* URhSn in P-62m, no. 189: r²SCAN states at the Fermi level 0.83 per eV per atom
* Y2AgS in Cmcm, no. 63: r²SCAN electron phonon coupling lambda 0.39, three lowest branches share of lambda 32 %, superconducting temperature 0.17 K, superconducting temperature anisotropic 0.20 K, superconducting temperature by McMillan's formula 0.21 K, superconducting temperature by Allen and Dynes formula 0.21 K
* Fe2Pd6Au in C2/m, no. 12: r²SCAN volume 14.8 Å³/atom
* CdZnSeTe in Pmm2, no. 25: LDA shear modulus (Hill average) 20.67 GPa, Young's modulus (Hill average) 55.20 GPa, Poisson's ratio (Hill average) 0.335, longitudinal speed of sound in a polycrystal 3.780 km/s, transverse speed of sound in a polycrystal 1.883 km/s
* Cu2ZnGeSe4 (101) covered by AlSb (110): r2SCAN+rVV10 with HSE06 band edges valence offset (film less substrate) 0.44 eV, conduction offset (film less substrate) 1.20 eV
* TaV in P4/nmm, 2 + 2 superlattice: r²SCAN density 12.22 g/cm³, mean distance to the nearest neighbour 2.676 Å, lattice constant a 3.135 Å, lattice constant c 6.409 Å, mean distance from Ta to its 8 nearest neighbours 2.800 Å, mean distance from V to its 8 nearest neighbours 2.676 Å
* Y8AgGe3Te4 in R-3m, no. 166: r2SCAN+rVV10 interband ε2 (3 eV) 8.8, interband ε2 (5 eV) 9.2
* Cmc21 Gd3GaO6(110) on F-43m CdSe(110): r2SCAN+rVV10 work of separation 0.63 J/m², shortest distance across 2.24 Å, interface dipole -1.24 eV
* K3(SeO4)F in I4/mcm, electrons: r2SCAN + SOC highest power factor over relaxation time (300 K) 3.3 ×10¹⁰ W/(m K² s), highest power factor over relaxation time (600 K) 8.8 ×10¹⁰ W/(m K² s), highest power factor over relaxation time (900 K) 15 ×10¹⁰ W/(m K² s)
* TaNiAu in C2/m, no. 12: r²SCAN elastic constant (C46) -22.1 GPa
* CeCoGe3 in I4mm, no. 107, +0.5% uniaxial strain along [100]: r²SCAN lowest optical phonon at the zone centre (negative if imaginary) 102.8 cm⁻¹
* Ba3RhC3N3 (0001) surface in P6_3/m, no. 176, 5.7 Å film: HSE06 (remark: doubtful: it includes the strain energy of another functional's geometry) surface energy 0.50 J/m2
* LiInS2 in R3m, no. 160: GGA-PBEsol density 3.448 g/cm³, mean distance to the nearest neighbour 2.400 Å, lattice constant a 3.971 Å, lattice constant c 19.66 Å, mean distance from the Li site to its 4 nearest neighbours 2.405 Å; vs measured: LiInS2 (Pna21): density = 3.52 g/cm³ (single crystal, as-grown, yellowish)
* Bi2O2(TeO3) in Aem2, no. 39: HSE06 calculated least direct gap 3.14 eV; vs measured: band gap = 3.21 eV
* Ag3PuBr7 in Cm, no. 8: r2SCAN+rVV10 sizes of spin moments (with spin-orbit coupling, Pu) 3.88 μB
* YVO4 in I41/amd, at 6 GPa: LDA calculated smallest direct gap 2.731 eV; vs measured: YVO4 (I41/amd) at ambient pressure: band gap = 3.5 eV
* Ti4Nb2Mo in P-1: r²SCAN colour CIELAB (L*) 80, colour CIELAB (a*) 2, colour CIELAB (b*) 5, colour CIELAB (C*) 5
* Sc40O60 glass, O-site vacancy (VO), mean over sites: HSE06 (remark: this method missed its lab check; a learned potential made the glass) vertical level above valence band (charge 0 to +1) 3.39 eV, vertical level below conduction band (charge 0 to +1) 2.09 eV, vertical level above valence band (charge -1 to 0) 4.23 eV, vertical level below conduction band (charge -1 to 0) 1.29 eV, vertical level above valence band (charge -2 to -1) 4.45 eV, vertical level below conduction band (charge -2 to -1) 1.03 eV
* Ti2NbO5N in P2_1/c, no. 14: r²SCAN energy of formation -2.83 eV/atom
* MgVMo3N6 in P6322: GGA-PBEsol density 6.86 g/cm³, energy above competing phases 38 meV/atom, states at Fermi level 0.45 per eV per atom
* L12 ZrPt3 in Pm-3m: r²SCAN plasma frequency 2.37 eV, rms Fermi velocity 5.46 ×10⁵ m/s, resistivity times mean free path 61.8 ×10⁻¹⁶ Ω m²
* ordered Zr0.5Ti0.5S2 in P2/m, no. 10: r2SCAN+rVV10 energy above hull 23 meV/atom, cohesive energy 5.50 eV/atom, density 3.51 g/cm³
* Nb4Fe3 in P6/mmm, (10-12) surface: r²SCAN work function 4.02 eV
* Hg3Te2I2 in I2_13, no. 199: MS1 hole mass (harmonic mean over directions) 1.045 m_e
* C4H8ClCuOS in P2_1/c, no. 14: r2SCAN+rVV10 bulk modulus 17 GPa
* Sm3FeO6 in Cmc2_1, no. 36: r2SCAN+U shear modulus 59.7 GPa, Young's modulus 157 GPa, Poisson ratio 0.32, density 6.99 g/cm³, hydrostatic bulk modulus 142 GPa, universal anisotropy index 0.34
* MgHf2O5 in Cmcm, no. 63: r²SCAN strongest infrared line 555 cm-1, strongest infrared line's intensity 1335 km/mol, total infrared intensity 7153 km/mol, highest polar longitudinal frequency 799 cm-1
* Be2Ge2As3P in C2, no. 5: r2SCAN + SOC (remark: The undoped crystal's own electrons and holes change the coefficient by 10 μV/K or more up to 10¹⁸ per cm³ at 900 K, and the second set's often at heavier doping and lower temperature too. Those values hang on the gap, and on giving electrons and holes the same relaxation time. r2SCAN usually makes a gap too narrow. HSE06 gives these bands a gap of 1.24 eV) undoped Seebeck coefficient (600 K) 57 μV/K, undoped Seebeck coefficient (900 K) 56 μV/K
* ordered Ga0.5Al0.5Sb in R3m, no. 160, Sb-on-Ga antisite (SbGa): r2SCAN+rVV10 with HSE06 band edges (remark: further charges may be stable) zero phonon line (electron capture at charge +2) 0.64 eV, relaxation energy (electron capture at charge +2) 0.12 eV, mean phonon energy (electron capture at charge +2) 20 meV, lower bound on the Huang Rhys factor (electron capture at charge +2) 6.2, classical barrier to nonradiative capture (electron capture at charge +2) 0.53 eV, emission peak if radiative (electron capture at charge +2) 0.51 eV
* ScZr2B6 in P6/mmm, no. 191: r²SCAN permittivity at 633 nm (ε1) 9.2, permittivity at 633 nm (ε2) 16
* Mg2La2CuAgP4 in Cm, no. 8: GGA-PBEsol (remark: without LO-TO splitting) top optical phonon 352 cm-1
* Co3PdNi4 in C2/m, no. 12: SevenNet-0 (machine-learned potential) (remark: without LO-TO splitting) top optical phonon 260 cm-1